First-principles data

At the hybrid DFT (HSE06) level, tetragonal Cl6HgTl2V (I4/m) shows a magnitude of the largest V magnetic moment within atomic spheres of 2.48 μB.
According to r2SCAN+rVV10, a-S0.35Si0.33Ge0.32 (remark: a learned potential made the glass) has a harmonic specific heat at 500 K of 0.538 kJ/(kg K) and a harmonic specific heat at 600 K of 0.548 kJ/(kg K).
At the r2SCAN+rVV10 level, orthorhombic NiS3SnZr (Cmcm) shows an absolute value of the nuclear quadrupole coupling constant of zirconium of 21.0 MHz, a highest NQR transition frequency for Zr of 6.20 MHz, a Vzz(Sn) of -18.9 ×10²¹ V/m² and an asymmetry parameter η of the Sn EFG tensor of 0.88.
According to CHGNet 0.3.0+D3(BJ) (machine-learned potential), monoclinic MgO6Sb2 (C2/m) has a V/N of 12.5 Å3/atom. In the lab, MgO6Sb2 (P42/mnm) shows a volume of 10.97 Å³/atom (diffraction).
At the r2SCAN with HSE06 band edges level, Se on Bi's site in rhombohedral AgBiSe2 (R-3m) (in the growth that favours it most) shows a formation energy (charge +1, Fermi level at VBM) of 0.81 eV, a formation energy (charge 0, Fermi level at VBM) of 1.38 eV and a formation energy (charge -1, Fermi level at VBM) of 1.43 eV.
At the DFT (r2SCAN) level, tetragonal CaGe2N4Zn (I-4) (600 K) shows a median heat-carrier MFP of 32 nm, a median velocity of the phonons responsible for heat conduction of 4.1 km s⁻¹ and a median lifetime of the phonons responsible for heat conduction of 7.0 ps.
At the DFT (r2SCAN) level, hexagonal AlCaSn (P63/mmc) shows a calculated band gap including spin-orbit coupling of 0.00 eV.
At the hybrid DFT (HSE06) level, monoclinic Ga2O7Si2 (C2/m) shows a mean bond length between the Ga site and its 6 nearest neighbours of 2.021 Å.
According to r2SCAN+SOC, hole-type charge carriers in tetragonal K2Mg5Sn3 (I4/mmm) (remark: The undoped crystal's own electrons and holes change the coefficient by 10 μV/K or more up to 10²¹ per cm³ at 300 K, up to 10²¹ at 600 K and up to 10²¹ at 900 K, and the second set's often at heavier doping and lower temperature too. Those values, of which some even have their sign reversed, hang on the overlap, and on giving electrons and holes the same relaxation time. r2SCAN can close a real gap. HSE06 gives these bands no gap) has a thermopower S with 1e+19 carriers/cm³ at room temperature of 2 μV/K, a thermopower S with 1e+20 carriers/cm³ at room temperature of 12 μV/K and a thermopower S with 1e+21 carriers/cm³ at room temperature of 16 μV/K.
According to DFT (r2SCAN), triclinic LaO6TaTe (P-1) has a Ta–O nearest-neighbor distance of 1.79 Å, a Te–O nearest-neighbor distance of 1.87 Å and a La–O nearest-neighbor distance of 2.39 Å.
According to r2SCAN+rVV10 with HSE06 band edges, a hexagonal Ti2AlC(0001) contact on rhombohedral RbSmO2(10-14), coincidence cell 2 (remark: this method failed a lab check: a barrier's change between two metals on one substrate; 4f levels left out) has an n-type Schottky barrier of 0.808 eV and a p-type Schottky barrier of 4.08 eV.
According to DFT (r2SCAN), La2Pd4SnGe3 (P-4m2) has an intraband plasma frequency of 4.66 eV, a root-mean-square Fermi velocity of 5.28 ×10⁵ m/s, a figure of merit ρ0λ of 12.9 ×10⁻¹⁶ Ω m², a lowest Drude plasma frequency of 3.33 eV, a largest principal value of ωp of 5.20 eV and a figure of merit ρλ along the optimal transport axis of 10.5 ×10⁻¹⁶ Ω m².
According to r2SCAN+rVV10 shifted to the HSE06 gap, triclinic C8H8Ag2N4O5S (P-1) has an index of refraction at 589 nm along a principal axis tilted 19° from a of 1.69, a RI at 589 nm (vibration direction 26° from b) of 1.99 and a principal index of refraction at λ = 589 nm with vibration direction 44° from c of 2.33.
At the DFT (r2SCAN) level, CaCuO(AsO4) (P212121) shows a formation energy relative to the convex hull of 71 meV per atom, an energy of cohesion of 4.57 eV/atom and a ρ_calc of 4.28 g/cm³.
According to r2SCAN+U, orthorhombic Ca3Mn3O12SrTi (Amm2) has an electron m* (∥ a) of 0.25 m_0, an electron effective mass me* along the c direction of 0.66 m_0 and an electron effective mass along b of 0.66 m_0.
At the DFT (r2SCAN) level, orthorhombic Au5Sc6 (Immm) shows a Re εr at 633 nm wavelength of -4.2 and an ε″(633 nm) of 7.3.
According to DFT (r2SCAN), rhombohedral Mg3O6Te (R3) has a square of the largest thickness-shear coupling factor k of 1.4 %, a largest effective transverse piezoelectric coefficient of a clamped film of 0.35 C/m² and a (e31,f²/ε)_max of 1.6 GPa.
According to r2SCAN+U, tetragonal CuF6Zn2 (P42/mnm) has a copper 3d occupation number per atom of 9.1, a DOS-weighted average of E − E_VBM over occupied Cu 3d states of -3.00 eV, a zinc 3d occupation number per atom of 10, a DOS-weighted average of E − E_VBM over occupied Zn 3d states of -3.32 eV, a fluorine 2p occupation number per atom of 5.8 and a DOS-weighted average of E − E_VBM over occupied F 2p states of -3.26 eV.
At the DFT (PBEsol) level, a neutral Cd vacancy (site 4 of 6) in MgCd6Se6Te (R3m) (42-atom cell, from the pure elements) shows an energy of formation of 3.38 eV.
According to DFT (r2SCAN), orthorhombic ε-Ga2O3 has an incompressibility of 201 GPa. Experimentally, Ga2O3 (β, C2/m) has a bulk modulus of 185 GPa (single crystal).
According to DFT (r2SCAN), scheelite CaO4W has an implicit (volume expansion) part of the temperature derivative of the energy gap at room temperature of 0.02 meV/K, a lattice expansion contribution to the zero-point renormalization of the band gap of 5 meV and an implicit (lattice dilation) shift of Eg at room temperature from its static-lattice value of 9 meV.
At the r2SCAN+U level, V2O3F3 (P1) shows a maximum sphere-projected spin moment of 0.69 μB.
At the HSE06+SOC level, mobile electrons in alpha-SnTe shows a thermopower S with 1e+20 carriers/cm³ at 900 K of -224 μV/K and a thermopower S with 1e+21 carriers/cm³ at 900 K of -140 μV/K.
According to DFT (PBEsol), Hf at the Nb position (Hf_Nb) in tetragonal NbSc2Si2 (P4/mbm) (substitution level 1/6) has an electronic density of states near the Fermi level (within about 0.4 eV) of 0.800 states/eV per atom.